Simulation summary

We ran r2SCAN on RhFe$_{3}$Ti$_{4}$ in P4/mmm and found that its calculated band gap is 0.00 eV.
We ran vdW-DF-cx on MgZn2Cl6 in C2/m (-1.5% biaxial strain in the (001) plane) and found that its calculated band gap is 4.78 eV.
We ran PBEsol on AlInSc$_{2}$N$_{4}$ in Pm (biaxially strained by +0.5% in the (010) plane) and found that its calculated band gap is 1.83 eV.
When Zr$_{4}$S$_{2}$Se$_{5}$Te in P3m1 (biaxially strained by +1.5% in the (0001) plane) is calculated with LDA, the calculated band gap is 0.00 eV.
We ran r²SCAN+rVV10 on CdI2-type GeI2 in P-3m1 and found that its calculated band gap is 2.19 eV. Experiment gives it a band gap of 2.59 eV (optical measurement).
We ran HSE06 on Ni15O16 in R-3m and found that its calculated band gap is 0.00 eV.
We ran HSE06 on CsLi2BrCl2 in Cmcm and found that its calculated band gap is 6.42 eV.
When Zn$_{4}$HgSe$_{2}$Te$_{3}$ in R3m (uniaxially strained by +2.4% along [11$\bar{2}$0]) is calculated with TM, the calculated band gap is 0.00 eV.
When Ga$_{2}$Cu$_{2}$Te$_{3}$Se in C2 is calculated with HSE06, the calculated band gap is 1.32 eV.
When Sc$_{7}$La$_{8}$SbO$_{24}$ in P$\bar{1}$ is calculated with DD-r²SCANH with spin-orbit coupling, the calculated band gap is 3.73 eV.
When In$_{7}$Mg$_{12}$Sr$_{2}$ in P$\bar{3}$ is calculated with r2SCAN, the calculated band gap is 0.00 eV.
When AlKSeTe in I2$_{1}$2$_{1}$2$_{1}$ (uniaxially strained by +3.6% along [010]) is calculated with HSE06, the calculated band gap is 3.24 eV.
When chalcopyrite AlAgS$_{2}$ in I$\bar{4}$2d (structure from r2SCAN relaxation) is calculated with DD-RSH-CAM with spin-orbit coupling, the calculated band gap is 3.84 eV. Measurements on it find a band gap of 3.19 eV (the energy of the direct band-edge exciton, at 300 K, by thermoreflectance spectroscopy, on a single crystal).
We ran r2SCAN on LaAcFeN3 in P21/m and found that its calculated band gap is 0.72 eV.
We ran r²SCAN+rVV10 on GaAg$_{2}$SbSe$_{4}$ in I$\bar{4}$ and found that its calculated band gap is 0.96 eV.
When Tc$_{6}$Ba$_{4}$O$_{19}$ in I23 is calculated with HSE06, the calculated band gap is 0.09 eV.